Calculated properties

With PET-OMat-S (machine-learned potential), we obtain for Fe3CoN4 (space group P-43m) a mean atomic volume of 9.5 Å^3/atom.
Calculations on Ba2 O6 Pr1 Ru1 (space group C2/m, No. 12) with DFT-r2SCAN (remark: 4f levels left out) yield an energy above hull (E$_{hull}$) of 0.0 meV atom⁻¹, a mass density of 6.54 g/cm³ and a net magnetisation without the 4f contribution of 0.00 μB per formula unit.
Calculations on Ag2 Ge1 S3 (space group Cmc2$_1$, No. 36) with OFR2 yield a formation enthalpy of -0.24 eV per atom. Measurements on it find a formation enthalpy of -0.342 eV/atom (298 K, EMF).
Calculations on the (11$\bar{2}$0) surface plane of As2 Au1 Ba2 Cu1 (space group P$\bar{6}$m2, No. 187) (11.0 Å thick) with vdW-DF-C09 yield a calculated lowest direct band-gap energy E$_{dir}$ of 0.151 eV.
Calculations on As1 In4 N2 P1 (space group I$\bar{4}$2m, No. 121) with PET-OMat-S (machine-learned potential) yield a mean atomic volume of 21.5 Å^3/atom.
Calculations on PbPuF6 (space group R-3m) with DFT-HSE06 yield a calculated direct gap E$_g$^dir of 3.84 eV.
Calculations on Al1 Au1 Ce1 (space group Pnma, No. 62) with DFT-r2SCAN yield a second-order elastic constant C$_{11}$ of 129 GPa, a second-order elastic constant C$_{12}$ of 42.6 GPa, a second-order elastic constant C$_{13}$ of 62.8 GPa, a second-order elastic constant C$_{22}$ of 134 GPa, a second-order elastic constant C$_{23}$ of 61.4 GPa and a second-order elastic constant C$_{33}$ of 92.3 GPa.
Calculations on the hydrogen-phosphorus pair (H$_{i}$–P$_{Si}$) in alpha-quartz SiO$_2$ (space group P3$_2$21, No. 154) with DFT-r2SCAN (remark: P_Si–H_i(+2) is lower with its parts further apart) yield a (2+/0) CTL above the VBM of 2.31 eV.
Calculations on tetragonal SrNb$_4$O$_6$ (001) deposited on cubic CdS (100) with r2SCAN+rVV10 with HSE06 band edges (remark: this method failed a lab check: a barrier's change between two metals on one substrate) yield an electron injection barrier of -0.26 eV and a hole injection barrier of 2.37 eV.
Calculations on tellurium-site chromium in Ba1 Ge1 O6 Te1 (space group P312, No. 149) (under the most favorable growth conditions for the defect) with r2SCAN with HSE06 band edges yield a formation energy with the Fermi level at midgap of 2.59 eV.
With DFT-r2SCAN, we obtain for La(HCO$_2$)$_3$ (space group R3m, No. 160) a largest phonon frequency in the Brillouin zone of 3023 cm-1, an average phonon frequency of 816 cm-1, a Debye temperature θ$_D$ from the average phonon frequency of 1566 K, a width of the widest forbidden frequency range between phonon bands of 1326 cm-1, a ZPE of 151.8 meV atom⁻¹ and a c$_V$(298 K) of 0.649 J/(g K).
With DFT-r2SCAN, we obtain for EuIr2B2 (space group Fddd) a color coordinate L* of 69, an a* of -1, a CIELAB b* of -1 and a CIELAB chroma C* of 2.
With DFT (LDA), we obtain for Ca1 La1 Pd2 Sb2 (space group P$\bar{3}$m1, No. 164) (with the lattice vectors of BaLaPd$_2$Sb$_2$) an electronic density of states near the Fermi level (within about 0.2 eV) of 0.305 states/eV per atom.
With DFT-r2SCAN, we obtain for Co1 Cu1 Se6 (space group P$\bar{1}$, No. 2) a volume-normalized absorption cross section of a small nanosphere in water (400–700 nm) of 14 μm²/μm³ and a volume-normalized absorption cross section of a small nanosphere in water (700–1350 nm) of 5.2 μm²/μm³.
With r2SCAN+U, we obtain for Ca4 Mn3 O12 Sb1 (space group P$\bar{1}$, No. 2) a formation enthalpy of -2.53 eV per atom.
Calculations on DyCl3 (space group Cmcm) with Boltzmann equation in r2SCAN+rVV10 yield a r2SCAN BTE coherent share of κ$_{lat}$ at room temperature of 4.40 %, an anisotropy factor κ$_{lat}$(max)/κ$_{lat}$(min) at room temperature from the BTE with the r2SCAN meta-GGA of 5.73, a lattice thermal conductivity along the least conductive direction at room temperature (dispersion-corrected r2SCAN) of 0.928 W/(m·K), a mean relative phonon linewidth at room temperature (dispersion-corrected r2SCAN) of 2.8 % and an orientation-averaged phonon thermal conductivity at room temperature from r²SCAN Boltzmann transport calculations of 3.17 W/(m·K).
Calculations on Cmcm HfSi2(001) on P42/mnm CrO2(100) with r2SCAN+rVV10 yield a separation work of 2.89 J/m^2, a minimum atom–atom distance between film and substrate of 1.64 angstrom and a CPD of -2.15 eV.
Calculations on the (001) surface of Ni2CrS4 (space group Imma) with DFT-r2SCAN yield a work function Φ of 5.53 eV.
With r2SCAN+U, we obtain for Bi2 Mn1 O6 Zn1 (space group R3, No. 146) a calculated E$_g$ (nonpolar reference) of 1.63 eV.
With mBEEF, we obtain for Ba1 Bi2 S4 (space group R$\bar{3}$m, No. 166) a directionally averaged hole effective mass (harmonic mean) of 0.923 m_0.
With DFT-r2SCAN, we obtain for Cu1 Ga1 Se4 Sn1 (space group I$\bar{4}$, No. 82) a r2SCAN-BTE phonon thermal conductivity at room temperature, maximised over all directions of 6.07 W/(m·K).
Calculations on Mn3 Ru1 (space group Cmcm, No. 63) with DFT-r2SCAN (remark: metallic, and in good metals electrons carry most of the heat) yield a B/G of 2.11, a longitudinal sound velocity of 5.08 km s⁻¹, a shear wave velocity of 2.74 km s⁻¹, an average sound velocity of 3.06 km s⁻¹, a Debye temperature (Θ$_D$) of 379 K and a minimal lattice thermal conductivity (k$_{min}$) of 1.0 W/(m·K).
With DFT-r2SCAN, we obtain for Mg8 N16 Sn7 Ti1 (space group Pmc2$_1$, No. 26) a bulk modulus of 136 GPa.
With r2SCAN+rVV10, we obtain for the pyrite-type PtAs$_2$ (100)/pyrite-type RuSe$_2$ (100) interface a separation work of 2.71 J/m^2, a minimum atom–atom distance between film and substrate of 2.45 angstrom and a dipole potential step across the interface of 0.596 eV.
Calculations on Ho5SiS5 (space group Cm) with DFT-r2SCAN (remark: 4f moments left out) yield a net magnetic moment μ of 0.00 μB/atom.
With r2SCAN+rVV10, we obtain for Se3 Si1 Sn1 (space group P2$_1$/c, No. 14) an electron mass parallel to the b-axis of 0.51 m_0, an electron effective mass along c of 0.73 m_0 and a conduction-band effective mass along the bc-plane normal of 3.5 m_0.
With DFT-r2SCAN, we obtain for Al3 Hf3 Ir2 Pd1 (space group P$\bar{6}$2m, No. 189) an imaginary part of the interband dielectric function at 3 eV of 16 and an imaginary part of the interband dielectric function at 5 eV of 12.
Calculations on Mg3Nb6O11 (space group P-3m1) (+1.5% biaxial strain in the (10-10) plane) with DFT-PBEsol yield a mean atomic volume of 11.9 Å^3/atom. In the lab, unstrained Mg3Nb6O11 (P-3m1) shows a volume of 11.80 Å³/atom (diffraction).
With M05-2X, we obtain for KRbBr2F2 (space group Cmmm) (1 + 1 superlattice) a calculated energy gap of 6.39 eV.
With DFT-r2SCAN, we obtain for BaMgAgZn2 (space group Imm2) a volume-normalized absorption cross section of a small nanosphere in water (400–700 nm) of 24 μm²/μm³ and a volume-normalized absorption cross section of a small nanosphere in water (700–1350 nm) of 3.4 μm²/μm³.
Calculations on KTaO2 (space group R3m) with DFT-HSE06 (remark: or more) yield a HSE06 minimum direct VB1–VB2 splitting near the VBM of 3.00 eV.
Calculations on the 155Gd Mössbauer spectrum of Co2 Gd2 Hg1 (space group Cmmm, No. 65) with DFT-r2SCAN yield a gadolinium isomer shift δ$_{IS}$ (rel. to source in SmPd$_3$ matrix) of 0.21 mm/s, a quadrupole coupling eQV_zz at the Gd site of -3.42 mm/s, a V$_{zz}$(Gd) of -7.77 ×10²¹ V/m² and an electric field gradient asymmetry η at the gadolinium nucleus of 0.43.